Simulation summary

At the r²SCAN+U level, MgFe(CO₃)₂ (P-1) shows an n-type DOS effective mass of 5.1 mₑ, a 300 K effective density of conduction-band states NC of 2.9e+20 cm^-3, an energy distance to the next-lowest conduction band with the same spin orientation of 0.13 eV, a valence-band density-of-states effective mass of 29 mₑ, a Nv at 300 K of 4e+21 cm^-3 and a valence-band separation Ev1 − Ev2 within the VBM spin channel of 1.00 eV.
According to r2SCAN meta-GGA, Ni₂CuAl₃ (Cmmm) has a B0 of 163 GPa.
According to r2SCAN meta-GGA, PtIn₃ (Cmcm) has a density of states at the Fermi level with spin-orbit coupling of 0.24 per eV per atom.
According to r²SCAN+rVV10, CaSO₄ (100) [Cmcm] on a Ge₂As₂Te₅ (0001) [P-3m1] substrate has a separation work of 0.248 J/m², a closest atomic contact across the interface of 3.26 Å and an interface dipole of 0.0581 eV.
According to r²SCAN+rVV10, Sr₂PbCdCl₈ (P2/m) has a mh* at 7° from [101] of 1.0 mₑ, a mh* along b of 1.4 mₑ and a mh* at 8° from [10−1] of 4.6 mₑ.
At the r²SCAN+U level, Y₂NiPdO₆ (P2₁/c) (for T = 600 K) shows a κ_lat of 2.7 W/m-K, an isotope-pure lattice thermal conductivity (LTC) of 2.8 W/m-K, a lattice thermal conductivity κL for 100 nm grains of 2.4 W/m-K, a lattice heat diffusivity of 0.80 mm²/s, a heat capacity at constant volume (Cv) of 3.42 MJ/(m³ K) and a Cv-weighted anharmonic phonon linewidth as % of frequency of 4.3.
At the r²SCAN+rVV10 level, Ca₂BrClF₂ (P4mm) (for T = 300 K) shows a grain-interior phonon thermal conductivity parallel to a at 100 nm grain size of 3.7 W/m-K, an intragrain lattice thermal conductivity along b for a grain size of 100 nm of 3.7 W/m-K and a c-axis lattice thermal conductivity of a single 100 nm grain of 1.3 W/m-K.
At the DD-RSH-CAM level, Cs₂NaInBr₆ (Fm-3m) shows a theoretical electronic band gap of 4.52 eV.
At the HSE06 + spin-orbit coupling level, positive charge carriers (holes) in Sr₃Ti₂O₅F₄ (I4/mmm) shows a thermopower at 900 K for a doping level of 1e+18 cm⁻³ of 710 uV/K, a thermopower at 900 K for a doping level of 1e+19 cm⁻³ of 511 uV/K, a thermopower at 900 K for a doping level of 1e+20 cm⁻³ of 314 uV/K and a thermopower at 900 K for a doping level of 1e+21 cm⁻³ of 124 uV/K.
At the r2SCAN meta-GGA level, BaZnAsF (P4/nmm) shows an upper limit of the phonon spectrum of 353 1/cm, a highest Γ-point LO phonon wavenumber of 353 1/cm, a mean phonon frequency of 149 1/cm, a Debye characteristic temperature from the first moment of the phonon spectrum of 286 K, a largest phonon DOS gap of 0 1/cm and a phonon zero-point energy EZP of 27.8 meV atom⁻¹. Experimentally, it has a Debye temperature of 292 K (polycrystal, calorimetric, T^3 term of the low-temperature specific heat).
At the r2SCAN meta-GGA level, Sc₅Ge₂Bi (I4/mcm) shows a B0 of 76 GPa.
According to PET-OMAD-S (machine-learned potential), Sn₅Se₅S (Cm) has a B0 of 39 GPa.
According to r²SCAN+U, Ba₃NiSn₂O₉ (P-3m1) has a root mean square atomic displacement (O, ∥ c, 298 K) of 0.090 Å and an rms thermal displacement of O atoms normal to the c axis at 298 K of 0.091 Å.
At the r2SCAN meta-GGA level, CmCd3P3 (P63/mmc) shows a ΔE_hull of 0.0 meV atom⁻¹, a cohesive energy (E_coh) of 3.04 eV per atom, a mass density of 6.81 g/cm³, a total magnetic moment of 0.00 μB per formula unit and a spin-orbit-corrected formation energy per atom of -0.585 eV per atom.
According to r2SCAN meta-GGA, CaPd₇Ge₂ (I4/mmm) has a dNN(Pd–Ge) of 2.46 Å and a dNN(Ca–Pd) of 2.87 Å.
At the r2SCAN meta-GGA level, MgNiIrIn (F-43m) shows a mean net atomic charge of Mg from Bader analysis of 1.61 e, a mean net atomic charge of Ni from Bader analysis of -0.36 e, a mean net atomic charge of Ir from Bader analysis of -1.76 e and a mean net atomic charge of In from Bader analysis of 0.51 e.